DFT results

[r²SCAN] Pa₃Ni₄Si₄ (Immm): lightness (L*) = 78, a* = -2, CIELAB yellow-blue coordinate b* = 7, chroma in the CIE L*a*b* colour space = 8
[r2SCAN+rVV10] AuMo₆Te₆ (C2): avg. Bader charge (Au) = -0.28 e, avg. Bader charge (Mo) = 0.47 e, avg. Bader charge (Te) = -0.43 e
[BEEF-vdW] hcp Sc (P6₃/mmc): shear modulus (isotropic average) = 29.9 GPa, tensile modulus (isotropic) = 75.5 GPa, effective isotropic Poisson ratio = 0.263, second-order elastic constant C11 = 94.0 GPa, second-order elastic constant C12 = 35.4 GPa, second-order elastic constant C13 = 35.8 GPa [measured: shear modulus = 29.1 GPa (hexagonal), Young's modulus = 74.4 GPa (CRC handbook value), Poisson's ratio = 0.279 (α), C11 = 99.3 GPa (295 K, measured values compiled by Hearmon), C12 = 39.7 GPa (295 K, measured values compiled by Hearmon), C13 = 29.4 GPa (α, close-packed hexagonal, single crystal, 300 K)]
[r2SCAN+rVV10] K₂CdZn₂Te₄ (C2/m): electric field gradient Vzz at K = -0.27 ×10²¹ V/m², K quadrupolar asymmetry parameter ηQ = 0.81, K quadrupolar coupling magnitude = 0.391 MHz, highest K NQR frequency = 0.216 MHz, electric field gradient Vzz at Cd = 15.0 ×10²¹ V/m², Cd quadrupolar asymmetry parameter ηQ = 0.04
[r²SCAN] Y₅PdGa₂ (Pbam): bare conduction-electron plasma energy Ep = 1.92 eV, smallest principal value of unscreened ħω_p = 1.33 eV, lowest-energy plasmon = 12.80 eV, plasmonic quality factor −ε1/ε2 at 633 nm = 0.31, solar energy absorption of an opaque layer = 45 %, visible light transmittance of a 10 nm film = 33 %
[r2SCAN+U+rVV10] FeUCl₆ (C2/m): enthalpy of formation = -1.73 eV/atom
[r2SCAN+rVV10] VS₃ (P2₁/m), temp. 600 K: frequency at 50% cumulative lattice thermal conductivity for 100 nm grains = 83 cm^-1, frequency at 90% cumulative lattice thermal conductivity for 100 nm grains = 178 cm^-1
[r2SCAN+rVV10 shifted to the HSE06 gap] BiBrCl₄ (C2/c): refractive index n (λ → ∞) = 2.05, high-frequency relative permittivity = 4.21, n(589 nm) = 2.14, long-wavelength Δn = 0.484, Δn at 589 nm = 0.576, Abbe number = 15
[r2SCAN+rVV10] WMo₃Se₂S₆ (P-6m2), temp. 600 K: lattice contribution to the thermal conductivity parallel to a = 49 W m-1 K-1, lattice thermal conductivity along [010] = 49 W m-1 K-1, c-axis lattice thermal conductivity = 0.68 W m-1 K-1
[r²SCAN] Ti2Co2Sn (R-3m): 11 component of the elastic stiffness tensor in Voigt notation = 247 GPa, 12 component of the elastic stiffness tensor in Voigt notation = 70.2 GPa, 13 component of the elastic stiffness tensor in Voigt notation = 76.3 GPa, 33 component of the elastic stiffness tensor in Voigt notation = 296 GPa, 44 component of the elastic stiffness tensor in Voigt notation = 61.6 GPa, 14 component of the elastic stiffness tensor in Voigt notation = -22.4 GPa
[rVV10] CdI2-type SnSe₂: volume = 27.0 Å^3/atom [measured: volume = 25.74 Å³/atom (diffraction)]
[r²SCAN] BaPdF₅(100) (C2/c), F-terminated, with F and BaPdF beneath: filled surface-state level above Ev = 0.39 eV, scalar surface stress ½ Tr f (positive if tensile) = 1.1 N/m
[r²SCAN] Nb6WGa (Pm-3): mean Nb Bader volume = 16.5 Å^3, mean W Bader volume = 21.8 Å^3, mean Ga Bader volume = 18.6 Å^3
[r²SCAN] Fe₃Ni electrode on a-HfO₂ (remark: a learned potential made the glass; this method failed a lab check: effective work function on HfO₂): gate electrode EWF = 4.177 eV
[r²SCAN] Ba6IrAg (P-31c): volume = 51.8 Å^3/atom
[r²SCAN] SrScOsO₆ (P312): Sc quadrupolar coupling magnitude = 10.7 MHz, highest Sc NQR frequency = 2.08 MHz, electric field gradient Vzz at O = -5.39 ×10²¹ V/m², O quadrupolar asymmetry parameter ηQ = 0.56, O quadrupolar coupling magnitude = 3.34 MHz, highest O NQR frequency = 0.950 MHz
[r2SCAN with HSE06 band edges] Be2Sn2As3P (C2), P vacancy: number of unpaired electrons in the +1 charge state = 0.00, number of unpaired electrons in the 0 charge state = 1, number of unpaired electrons in the -1 charge state = 0.00
[r²SCAN] Li₆Ir₂O₇ (P-1): net spin moment = 0.00 μB per atom
[PBEsol] Mg2Si (Fm-3m): B0 = 57 GPa [measured: bulk modulus = 55 GPa]
[r²SCAN] Pb₄Sn₄Se₂Te₃S₃ (Pm): enthalpy of formation = -0.44 eV/atom
[r2SCAN + spin-orbit coupling] In₃AsSe₃ (Cm) (remark: The undoped crystal's own electrons and holes change the coefficient by 10 μV/K or more up to 10¹⁸ per cm³ at 600 K and up to 10¹⁹ at 900 K, and the second set's often at heavier doping and lower temperature too. Those values, of which some even have their sign reversed, hang on the gap, and on giving electrons and holes the same relaxation time. r2SCAN usually makes a gap too narrow. HSE06 gives these bands a gap of 0.91 eV): lowest principal conductivity over scattering time at 300 K without doping = 0.00020 ×10¹⁸ per Ω m s, lowest principal conductivity over scattering time at 600 K without doping = 0.047 ×10¹⁸ per Ω m s, lowest principal conductivity over scattering time at 900 K without doping = 0.33 ×10¹⁸ per Ω m s
[r²SCAN] V₇Rh₆ (R-3m): shortest V–V bond length = 2.12 Å, nearest-neighbour V–Rh distance = 2.45 Å
[HSE06] BaSrBi4O12 (C2/m), -1.6% biaxial strain in the (001) plane: calculated energy gap = 2.72 eV
[r²SCAN] Y4Al4O11 (Pm) (remark: signs depend on the cell's orientation): electrooptic constant r11 = -4.82 pm/V, electrooptic constant r33 = 3.75 pm/V, electrooptic constant r31 = -2.34 pm/V, electrooptic constant r51 = 1.43 pm/V, electrooptic constant r13 = 1.05 pm/V, electrooptic constant r53 = -0.95 pm/V
[HISS] scheelite ScVO₄: minimum optical phonon frequency ω_min at the Γ point (imaginary modes negative) = 194.9 cm^-1
[HSE06] GaCrS₃ (Pnma): calculated energy gap = 2.84 eV
[r2SCAN + spin-orbit coupling] Ba₃AsN (P6₃/mmc) (remark: The undoped crystal's own electrons and holes change the coefficient by 10 μV/K or more up to 10¹⁸ per cm³ at 900 K, and the second set's often at heavier doping and lower temperature too. Those values hang on the gap, and on giving electrons and holes the same relaxation time. r2SCAN usually makes a gap too narrow. HSE06 gives these bands a gap of 1.40 eV): ratio of electrical conductivity to relaxation time at 600 K without doping = 0.00014 ×10¹⁸ per Ω m s, ratio of electrical conductivity to relaxation time at 900 K without doping = 0.0079 ×10¹⁸ per Ω m s
[r2SCAN+rVV10] C₅H₆OS (P2₁2₁2₁): hole mass along the b-axis = 3.6 m₀, hole effective mass along [001] = 4.7 m₀, hole effective mass along a = 18 m₀
[r²SCAN] antifluorite Li₂O: net spin moment = 0.00 μB per atom
[HSE06] MgZnSn₂As₄ (Pc), same cell size and shape as MgZnGe₂As₄: minimum optical phonon frequency ω_min at the Γ point (imaginary modes negative) = 33.45 cm^-1
[r²SCAN] Yb₃P₆O₆N₈ (P-3), temp. 600 K: lattice contribution to the thermal conductivity parallel to a = 1.6 W m-1 K-1, lattice thermal conductivity along [010] = 1.6 W m-1 K-1, c-axis lattice thermal conductivity = 0.60 W m-1 K-1
[r2SCAN+rVV10] AgNpSbS₄ (Imma): electron m* (∥ b) = 5.0 m₀, me* along c = 41 m₀